DFT results

We ran hybrid DFT (HSE06) on Na2Ni3S4 (R-3m, #166) and found that its calculated band gap is 1.9 eV.

When Li2Fe2OSe3 (C2, #5) is calculated with DFT (r2SCAN), the calculated band gap is 0.9 eV.

We ran hybrid DFT (HSE06) on MnSn3Te4 (Pm-3m, #221) and found that its calculated band gap is 0.0 eV.

We ran hybrid DFT (HSE06) on BiBr3 (C2/m) and found that its calculated band gap is 3.5 eV.

When Ag2Mo2O7 (P-1) is calculated with DFT (r2SCAN), the calculated band gap is 2.0 eV. In the lab, Ag2Mo2O7 (P-1) shows a band gap of 2.63 eV (diffuse reflectance).

We ran DFT (PBEsol) on AlBP2 (P-4m2, #115) (-1.5% (110) biaxial strain) and found that its calculated band gap is 0.4 eV.

When KYGeS4 (P21, #4) is calculated with hybrid DFT (HSE06), the calculated band gap is 3.5 eV. In experiments on it, the band gap is 3.15 eV.

We ran hybrid DFT (HSE06) on ordered Rb0.5Na0.5Br3 (P2/m, #10) and found that its calculated band gap is 3.1 eV.

When Hf2Pd (I4/mmm, #139) is calculated with r²SCAN+rVV10, the calculated band gap is 0.0 eV.

When half-Heusler lithium zinc arsenide is calculated with DFT (PBEsol), the calculated band gap is 0.7 eV. Measurements on it find a band gap of 1.51 eV (300 K, optical absorption edge).

When rhombohedral germanium(II) selenide is calculated with SCAN, the calculated band gap is 0.6 eV. Experiment gives GeSe (Pnma) a band gap of 1.08 eV (indirect).

We ran DFT (r2SCAN) on SrGe2S5 (C2, #5) and found that its calculated band gap is 2.8 eV.

We ran HSE06+D3 on indium tellurate (In2TeO6) (P321, #150) and found that its calculated band gap is 3.4 eV.